formula	space group	case	functional	remark	result	experimental value
copper magnesium oxide (CuMgO2)	Cmme	-	r²SCAN and HSE06	-	max. polar LO freq. 650 cm^-1	-
ZrSe2I2	C2/m	-	r²SCAN+rVV10	-	computed minimum vertical gap between the valence and conduction bands 1.41 eV; computed band gap with SOC 1.24 eV	-
NaAlSbH	R-3m	-	r²SCAN	-	in-plane electron effective mass m*<sub>ab</sub> 0.23 m_0; conduction-band effective mass along c 0.65 m_0	-
intermetallic TiMo<sub>4</sub>	R-3m	-	r²SCAN	-	ρ<sub>calc</sub> 9.19 g/cc; energy relative to competing phases -13 meV atom⁻¹; atomization energy per atom 5.58 eV atom⁻¹; DOS at the Fermi level 0.46 per eV per atom	-
Cu2AgAu	Cm	-	r²SCAN	-	electronic DOS at the Fermi energy 0.29 per eV per atom	-
scandium aluminum germanide (Sc<sub>3</sub>Al<sub>2</sub>Ge<sub>4</sub>)	C2/m	-	r²SCAN	-	electric field gradient V<sub>zz</sub> at Al 1.47 ×10²¹ V/m²; η<sub>Q</sub>(Al) 0.64; absolute value of the nuclear quadrupole coupling constant of aluminum 5.21 MHz; frequency of the uppermost Al NQR line 1.46 MHz	-
Cd<sub>3</sub>HgSTe<sub>3</sub>	P3m1	-1.5% [11-20] uniaxial strain, lateral dimensions fixed	r²SCAN	without LO-TO splitting	ω<sub>max</sub>(Γ) 268 cm^-1	-
NaSb<sub>3</sub>F<sub>10</sub>	P6<sub>3</sub>	-	HSE	-	computed minimum vertical gap between the valence and conduction bands 6.35 eV; computed band gap with SOC 6.28 eV; computed minimum vertical band gap in the presence of SOC 6.28 eV	band gap = 5.0 eV
intermetallic Sc<sub>5</sub>Rh<sub>6</sub>In	Cmmm	-	r²SCAN	-	average Bader charge of Sc 1.58 e; average Bader charge of Rh -1.38 e; average Bader charge of In 0.38 e	-
calcium tin telluride (CaSnTe<sub>2</sub>)	R-3m	-	r²SCAN+rVV10	-	ρ<sub>calc</sub> 5.29 g/cc; energy relative to competing phases 51 meV atom⁻¹; atomization energy per atom 3.70 eV atom⁻¹	-
(321)-oriented intermetallic Mg<sub>5</sub>Ga<sub>3</sub> surface	I4/mcm	-	r²SCAN	-	work function 3.88 eV	-
sodium chromium iodide (Na<sub>3</sub>CrI<sub>6</sub>)	P-31c	-	GGA-PBEsol	-	computed band gap 1.46 eV	-